Simulation summary

r²SCAN gives tetragonal MgSr12Ba3 in P4/mmm, #123 a magnetisation of 0.006 T and a spin polarisation at Fermi level of 11 %. MS-PBEl predicts that Cd substituting for Au in BaAu2Sn in R-3m (1 in 16) (remark: doubtful: it includes the strain energy of another functional's geometry) has a substitution energy of 0.49 eV. r2SCAN+rVV10 gives amorphous silicon lanthanum oxynitride (La/(Si+La) = 0.22, N/(N+O) = 0.47) (remark: a learned potential made the glass) an electronic dielectric constant of 3.54 and a static dielectric constant of 10.9. r²SCAN predicts that trigonal IrPbKH6 in P3m1, #156 has a lowest optical phonon at the zone centre (negative if imaginary) of 59.47 cm⁻¹, a mean electronic relative permittivity of 4.932, a long-wavelength refractive index (mean over directions) of 2.221 and a birefringence (extraordinary less ordinary index) of -0.492. r²SCAN predicts that tetragonal ordered YMg0.8Zn0.2 in P4/mmm, #123 (remark: metallic, and in good metals electrons carry most of the heat) has a bulk over shear modulus of 1.67, a longitudinal sound speed of 4.74 km/s, a transverse sound speed of 2.74 km/s, a mean sound speed of 3.04 km/s, a Debye temperature of 303 K and a minimum lattice thermal conductivity of 0.64 W/(m K). r²SCAN gives orthorhombic Pd2EuGe in Pnma, #62 a states at the Fermi level per eV per atom of its element (Eu 5d) of 0.37, a states at the Fermi level per eV per atom of its element (Eu 4f) of 2.10, a states at the Fermi level per eV per atom of its element (Pd 4d) of 0.23, a states at the Fermi level per eV per atom of its element (Ge 4s) of 0.034 and a states at the Fermi level per eV per atom of its element (Ge 4p) of 0.53. HSE06 gives orthorhombic V3C2N in Immm, #71 (under biaxial strain of +1.5% in the (001) plane) (remark: without LO-TO splitting) a top optical phonon of 707 cm-1. r2SCAN+rVV10 predicts that cubic RbCl(110) covered by B2 HoRh(110), fit 4 has a shortest distance across of 2.78 Å and an interface dipole of 2.14 eV. r2SCAN+rVV10 predicts that trigonal DyCaCsBr6 in P-31c, #163 has a nearest neighbours (Dy–Br) of 2.79 Å, a nearest neighbours (Ca–Br) of 2.88 Å and a nearest neighbours (Cs–Br) of 3.56 Å. r²SCAN predicts that rhombohedral Au4CuMg2Ca in R-3m, #166 has a calculated band gap with spin-orbit coupling of 0.00 eV. r2SCAN+U predicts that monoclinic MoMn2O6 in P2/c, #13 has a net moment of 0.00 μB/atom. r2SCAN+rVV10 gives orthorhombic NbPOCl8 in Pnma, #62 a field gradient Vzz (O) of 9.91 ×10²¹ V/m², a field gradient's asymmetry (O) of 0.18, a quadrupole coupling size (O) of 6.14 MHz and a highest NQR line (O) of 1.83 MHz. r²SCAN predicts that monoclinic Ag3Y2SbSe6 in C2/m, #12 has an energy above hull of 39 meV/atom, a cohesive energy of 3.88 eV/atom, a density of 6.31 g/cm³ and a formation energy with spin-orbit coupling of -0.993 eV/atom. r²SCAN predicts that tetragonal SnCuSb2 in I-42d, #122 ((001)-plane biaxial strain: +1.5%, cell clamped out of plane) has a mean distance to the nearest neighbour of 2.633 Å, a shortest distance from Sb to its first shell of neighbours of 2.553 Å and a longest distance from Sb to its first shell of neighbours of 2.553 Å. mBEEF predicts that tetragonal GaZnTi2 in I4/mmm, #139 has an energy of formation of -0.42 eV/atom. rVV10 gives monoclinic C5H12N2S in P21/c, #14 (pressure: 1 GPa) (remark: doubtful) a mean electron mass of 3.56 m_e. r²SCAN predicts that tetragonal ordered Cd0.5Zn0.5GeAs2 in I-4, #82 has a highest mode slope of 6.0 cm-1/GPa, a highest mode Gruneisen parameter of 1.48, a least Gruneisen parameter of modes from 50 cm-1 of -1.5 and a bulk modulus of 65 GPa. GW (G0W0@r2SCAN) gives Pb3CdSe4 in R-3m a calculated smallest direct gap of 0.829 eV. PBEsol predicts that rhombohedral AuCdPd4W2 in R-3m, #166 (1/1 SL) has a density of states within about 0.4 eV of the Fermi level of 0.736 states/eV per atom. r2SCAN+rVV10 predicts that monoclinic Sn2Y6SbTe3 in C2/m, #12 has a nearest neighbours (Y–Sn) of 3.01 Å, a nearest neighbours (Y–Sb) of 3.05 Å and a nearest neighbours (Y–Te) of 3.14 Å. r²SCAN predicts that cubic ordered K0.25Na0.75CdF3 in Im-3, #204 has a field gradient's asymmetry (Cd) of 0.00, a field gradient Vzz (F) of 6.76 ×10²¹ V/m² and a field gradient's asymmetry (F) of 0.23. Boltzmann equation in PET-MAD, on a structure that the potential relaxed and DFT didn't gives BaSnO3 in Pm-3m (temperature: 300) a mean lattice thermal conductivity at 300 K by the Boltzmann equation in a learned potential of 8.98 W/(m K), a lattice thermal conductivity in its best direction at 300 K by the Boltzmann equation in a learned potential of 8.98 W/(m K), a lattice thermal conductivity in its worst direction at 300 K by the Boltzmann equation in a learned potential of 8.98 W/(m K), a ratio of the best direction's lattice thermal conductivity to the worst's at 300 K by the Boltzmann equation in a learned potential of 1.00, a mean lattice thermal conductivity with one isotope of each element at 300 K by the Boltzmann equation in a learned potential of 9.09 W/(m K) and a mean width of the phonons, as a share of their frequency, at 300 K by the Boltzmann equation in a learned potential of 2.11 %. Experiment gives it a thermal conductivity of 9.7 W/(m K) (polycrystal, 95% dense, 295 K, from thermal diffusivity and heat capacity). r²SCAN predicts that monoclinic Ti2In2O7 in C2/m, #12 (remark: doubtful) has a mean electron mass of 0.88 m_e. r2SCAN+rVV10 predicts that Y6CuBi2 in P-62m has a mean Bader charge (Y) of 1.18 e, a mean Bader charge (Cu) of -2.76 e and a mean Bader charge (Bi) of -2.15 e. HSE03 predicts that tetragonal InPO4 in I41/amd, #141 (at the lattice parameters of LuPO4) has a calculated band gap of 4.41 eV. In experiments on unstrained InPO4 (orthorhombic, Cmcm), the band gap is 4.5 eV. r²SCAN gives hexagonal Mo4Hf9As in P63/mmc, #194 a bulk modulus of 145 GPa. r²SCAN gives La4Ir7Ge6 in Im-3m a quadrupole coupling size (Ge) of 17.7 MHz and a highest NQR line (Ge) of 2.95 MHz. r²SCAN gives monoclinic Ni8GeAs2 in C2/m, #12 a states at the Fermi level per eV per atom of its element (Ni 3d) of 0.60, a states at the Fermi level per eV per atom of its element (Ge 4s) of 0.053, a states at the Fermi level per eV per atom of its element (Ge 4p) of 0.24, a states at the Fermi level per eV per atom of its element (As 4s) of 0.037 and a states at the Fermi level per eV per atom of its element (As 4p) of 0.32. HSE06 gives Sn6I5Cl7 in Pmn21 a calculated least direct gap of 3.19 eV and a calculated band gap with spin-orbit coupling of 2.99 eV. r²SCAN predicts that a (10-12) slab of hexagonal GaTi3C2 in P63/mmc, #194 (top layer half a layer of Ga2C2, then Ti) has an outer atoms move out from slab middle (Ga) of -0.28 Å and an outer atoms move out from slab middle (C) of -0.25 Å. r2SCAN+U gives a (010) slab of monoclinic Na2VO8P2 in P21/c, #14 (top layer O, then Na, from the bulk band edges) a surface electron affinity of 3.26 eV. r²SCAN gives MgHf3N4 in R-3m an energy of formation of -1.77 eV/atom.